Q: What does PBEsol give for CdRh₃La₂ (R3̄m) (on the lattice of La2Rh3Zn)?
A: The D(E) averaged from about 0.2 eV below to about 0.2 eV above EF is 0.532 states/eV per atom, the Voigt–Reuss–Hill shear modulus is 50.25 GPa, the modulus of elasticity (Hill average) is 136.5 GPa, the C11 is 220.1 GPa, the C12 is 90.39 GPa and the C13 is 145.5 GPa.

Task: estimate the r2SCAN result for GaCu₄Ni₄ (I4/mmm).
Answer: EFG Vzz (Ni) 1.51 ×10²¹ V/m², electric field gradient asymmetry η at the nickel nucleus 0.26, size of the Ni NMR quadrupolar coupling CQ 5.92 MHz, highest pure quadrupole resonance frequency of nickel 2.99 MHz, EFG Vzz (Cu) -2.08 ×10²¹ V/m² and electric field gradient asymmetry η at the copper nucleus 0.72

Task: estimate the r2SCAN+rVV10 with HSE06 band edges result for the K₃OI (100) [Pm3̄m]/CaO (100) [Fm3̄m] heterojunction.
Answer: valence band lineup (film measured from the substrate) 1.38 eV and conduction band lineup (film measured from the substrate) -1.58 eV

Task: estimate the r2SCAN result for HoPrRb₂O₄ (P2/m) (remark: 4f levels left out).
Answer: energy above the convex hull 18 meV atom⁻¹ and mass density 6.22 g cm⁻³

Q: What does GW (G0W0 from HSE06) give for Sb₂Se₃ (Fdd2)?
A: The theoretical lowest direct bandgap is 0.62 eV, the VBM quasiparticle weight Z is 0.76, the quasiparticle residue at the bottom of the conduction band is 0.77, the theoretical SOC-corrected band gap is 0.49 eV and the theoretical SOC-corrected minimum direct gap is 0.49 eV.
When Sb2Se3 (orthorhombic, Pnma) is measured, the smallest direct gap is 1.17 eV (298 K) and the band gap is 1.2 eV.

Task: estimate the r2SCAN with HSE06 band edges result for HfC on a H-terminated diamond (001) substrate (remark: this method failed its lab check).
Answer: electron Schottky barrier 4.85 eV and hole Schottky barrier 0.44 eV

Q: What does r2SCAN give for Pd₁₂Y₄Si (Im3̄m)?
A: The ε′(633 nm) is 8.1 and the ε″(633 nm) is 23.

Task: estimate the HSE06 result for α-PbO2-type SnO2 (Pbcn).
Answer: theoretical lowest direct bandgap 3.13 eV and theoretical SOC-corrected band gap 3.14 eV
In experiments on SnO2 (Pbcn), the band gap is 3.74 eV (film, optical transmission).

Q: What does r2SCAN give for Nb3CuC (Cmcm)?
A: The theoretical band-gap energy is 0.00 eV.

Q: What does r2SCAN with HSE06 band edges give for a Sr monovacancy in Hf₄Ca₃SrO₁₂ (Pm) (in the growth that favours it most) (remark: further charges may be stable)?
A: The defect formation enthalpy with the Fermi energy at midgap is 0.02 eV.

Q: What does r2SCAN and PBEsol+U give for Ca₆CoC₂N₇ (P2₁2₁2) (remark: signs depend on the cell's orientation)?
A: The piezoelectric matrix element e14 (stress-charge form) is -0.60 C/m2, the piezoelectric matrix element e25 (stress-charge form) is -0.08 C/m2 and the piezoelectric matrix element e36 (stress-charge form) is -0.19 C/m2.

Q: What does r2SCAN give for Ni₂ZrSi₂ (I4/mmm) (remark: without LO-TO splitting)?
A: The highest phonon wavenumber at q = 0 (without LO–TO splitting) is 492 cm⁻¹.

Q: What does r2SCAN give for Ni₁₂Er₂As₇ (P6̄)?
A: The bare conduction-electron plasma energy Ep is 1.97 eV, the smallest principal value of unscreened ħω_p is 1.29 eV, the first (lowest) plasmon energy is 19.03 eV, the percentage of solar radiation absorbed by an opaque slab is 45 %, the VLT (10 nm film) is 33 % and the width of the photon-energy range with hyperbolic dispersion is 0.00 eV.

Q: What does r2SCAN give for Au₂CoLa₄ (C2/m)?
A: The cell volume per atom is 28.9 Å3/atom.

Q: What does r2SCAN+U give for Ba2MnHfO6 (Fm-3m) (at 600 K)?
A: The median mean free path of heat carriers is 30 nm, the median velocity of the phonons responsible for heat conduction is 3.1 km s⁻¹ and the median lifetime of the phonons responsible for heat conduction is 7.2 ps.

Q: What does r2SCAN give for orthorhombic perovskite GaHoO₃ (at 300 K)?
A: The a-axis κph within one 100 nm crystallite is 4.3 W m-1 K-1, the lattice thermal conductivity along the b axis within a single 100 nm grain is 4.7 W m-1 K-1 and the lattice thermal conductivity κL of an individual 100 nm crystallite along the c axis is 4.4 W m-1 K-1.